Calculated properties

Q: What does r2SCAN+U give for Dy₂NiMnO₆ double perovskite?
A: The site moments without 4f moments (Ni) is 1.65 μB and the site moments without 4f moments (Mn) is 2.70 μB.

Task: estimate the r2SCAN+rVV10 result for Cu1 Hf1 Zn6 (P4/mmm, no. 123).
Answer: volume 14.3 Å³ per atom

Q: What does r2SCAN give for Cu3 Ir1 Y4 (Pmm2, no. 25)?
A: The plasma frequency is 3.40 eV, the rms Fermi velocity is 3.93 ×10⁵ m/s, the resistivity times mean free path is 17.9 ×10⁻¹⁶ Ω m², the lowest plasma frequency is 2.09 eV, the highest plasma frequency is 4.07 eV and the resistivity times mean free path along best axis is 13.4 ×10⁻¹⁶ Ω m².

Q: What does r2SCAN give for Pd12 Sc1 Sn3 (P4/mmm, no. 123)?
A: The states at the Fermi level is 0.18 per eV per atom.

Q: What does r2SCAN give for Hf3 N1 Ti1 (Pm3̄m, no. 221)?
A: The bulk modulus is 155 GPa.

Q: What does r2SCAN give for Am2 Li1 O3 (Immm, no. 71)?
A: The field gradient Vzz (Li) is -0.45 ×10²¹ V/m², the field gradient's asymmetry (Li) is 0.98, the quadrupole coupling size (Li) is 0.434 MHz and the highest NQR line (Li) is 0.249 MHz.

Q: What does r2SCAN+rVV10 give for Ag2 Br6 Cs2 Pb1 (C2/m, no. 12)?
A: The mean electron mass is 0.39 electron masses.

Task: estimate the r2SCAN+rVV10 result for Mo1 P4 Rb6 (P6₃mc, no. 186).
Answer: mean Bader charge (Rb) 0.74 e, mean Bader charge (Mo) 1.01 e and mean Bader charge (P) -1.36 e

Q: What does r2SCAN give for perovskite SrBiO₃?
A: The mean static permittivity is 28.9, the mean polar phonon is 48 meV and the mean phonon is 31 meV.

Q: What does r2SCAN+D3(BJ) give for WMoS4 (P-6m2) (-2% uniaxial strain along [11-20])?
A: The energy relative to the unstrained cell is 5.591 meV/atom and the uniaxial stress, positive in tension is -4.990 GPa.

Task: estimate the r2SCAN result for Er2 Mg3 Ru1 (P4/mmm, no. 123).
Answer: bulk modulus 54 GPa

Task: estimate the r2SCAN shifted to the HSE06 gap result for B1 K1 O14 S4 (Cc, no. 9).
Answer: refractive index at 589 nm (along b) 1.53, refractive index at 589 nm (at 5° from c) 1.54 and refractive index at 589 nm (nearly perpendicular to the bc plane) 1.55

Task: estimate the r2SCAN+rVV10 result for an As2 Se2 Te1(100) slab (C2/m, no. 12) (top layer Te, then As).
Answer: surface energy 0.21 J/m²

Task: estimate the HSE06 + SOC result for valence-band holes in rhombohedral Sb₂Se₃ (R3̄m, no. 166).
Answer: highest power factor over relaxation time (300 K) 20 ×10¹⁰ W/(m K² s) and highest power factor over relaxation time (600 K) 45 ×10¹⁰ W/(m K² s)

Task: estimate the r2SCAN result for Zr3RhPtAuZn3 (P-6).
Answer: field gradient Vzz (Zn) 2.74 ×10²¹ V/m², field gradient's asymmetry (Zn) 0.80, quadrupole coupling size (Zn) 8.08 MHz and highest NQR line (Zn) 2.21 MHz

Q: What does HSE06 give for marcasite-type RuN₂ (under 9 GPa pressure) (remark: without LO-TO splitting)?
A: The top optical phonon is 1092 cm⁻¹.

Measurements on Ge1 S2 (I-42d) find a volume of 22.88 Å³/atom (diffraction).
Q: What does r2SCAN give for Ge1 S2 (Pna2₁, no. 33)?
A: The volume is 24.0 Å³ per atom.

Q: What does r2SCAN + SOC give for Bi3 Sr2 (Pnna, no. 52) (remark: The undoped crystal's own electrons and holes change the coefficient by 10 μV/K or more up to 10²¹ per cm³ at 300 K, up to 10²¹ at 600 K and up to 10²¹ at 900 K, and the second set's often at heavier doping and lower temperature too. Those values, of which some even have their sign reversed, hang on the overlap, and on giving electrons and holes the same relaxation time. r2SCAN can close a real gap. HSE06 gives these bands no gap)?
A: The undoped Seebeck coefficient (c, 300 K) is -6 μV/K, the undoped Seebeck coefficient (c, 600 K) is -11 μV/K and the undoped Seebeck coefficient (c, 900 K) is -16 μV/K.

Q: What does r2SCAN+U give for F6 Fe1 Ni1 Zn1 (P4₂nm, no. 102)?
A: The mean phonon frequency (Zn) is 191 cm-1, the mean phonon frequency (Ni) is 234 cm-1, the mean phonon frequency (Fe) is 220 cm-1 and the mean phonon frequency (F) is 296 cm-1.

Task: estimate the r2SCAN result for F3 N1 Sr3 (Pm3̄m, no. 221).
Answer: gap slope with pressure 13.6 meV/GPa, calculated gap slope with log volume -0.88 eV, calculated least direct gap slope with log volume -0.88 eV and hydrostatic bulk modulus 64.6 GPa

Q: What does r2SCAN+rVV10 give for Dy(OH)2Cl (P21/m)?
A: The bulk modulus is 57 GPa.

Q: What does r2SCAN and r2SCAN+rVV10 give for As1 Ba1 Li1 (P6̄m2, no. 187) (remark: signs depend on the cell's orientation)?
A: The ions' part of the Pockels coefficient (r22) is -2.36 pm/V.

Task: estimate the r2SCAN result for Ca5 In1 Si2 (I4/mcm, no. 140).
Answer: log moment slope with log volume 0.20 and hydrostatic bulk modulus 37.8 GPa

Q: What does r2SCAN+rVV10 give for the Rh(110)–ML SnSe interface (remark: the sheet didn't stay whole)?
A: The unrelaxed work of separation is 4.242 J/m², the spacing is 1.416 Å and the work function of the contact is 4.521 eV.

Task: estimate the r2SCAN+rVV10 result for C10H21Br2N3 (P21).
Answer: elastic constant (C44) 4.4 GPa, elastic constant (C55) 3.4 GPa, elastic constant (C66) 6.4 GPa, elastic constant (C15) 2.0 GPa, elastic constant (C25) -0.3 GPa and elastic constant (C35) 1.1 GPa

In experiments on Ba2 Mn1 O7 Si2 (P-421m), the ordered moment is 4.1 μB (powder, for Mn, neutron diffraction at 0.53 TN).
Q: What does HSE06 give for Ba2 Mn1 O7 Si2 (P4₂/mnm, no. 136)?
A: The sizes of the largest moments within atomic spheres (Mn) is 4.11 μB.

Task: estimate the r2SCAN+rVV10 result for rock-salt LaO.
Answer: bulk modulus 139 GPa

Q: What does r2SCAN + SOC give for K1 Pa1 Pd1 Se3 (Cmcm, no. 63)?
A: The valence spin splitting is 0.00 meV, the valence spin splitting coefficient α is 0.00 eV Å, the conduction spin splitting is 0.00 meV and the conduction spin splitting coefficient α is 0.00 eV Å.

Q: What does r2SCAN give for Ag2SiF6 (C2/m)?
A: The volume is 13.0 Å³ per atom.

Q: What does r2SCAN with HSE06 band edges give for N replacing O in Ca3 O9 Si2 Zr1 (P2₁/c, no. 14) (Wyckoff 4e, x = 0.38, y = 0.61, z = 0.73)?
A: The zero phonon line (electron capture at charge 0) is 4.13 eV, the relaxation energy (electron capture at charge 0) is 1.37 eV, the mean phonon energy (electron capture at charge 0) is 80 meV, the lower bound on the Huang Rhys factor (electron capture at charge 0) is 17.1 and the emission peak if radiative (electron capture at charge 0) is 2.76 eV.

Task: estimate the PET-OMat-S (machine-learned potential) result for CuGa3As2Te2 (P-4m2).
Answer: lowest optical phonon at the zone centre (negative if imaginary) 49.94 cm⁻¹

Q: What does HSE06 give for Ge2 O7 Ti2 (C2/m, no. 12) (constrained to the Ti₂Si₂O₇ lattice)?
A: The largest spin moment on one atom is 0.892 μB.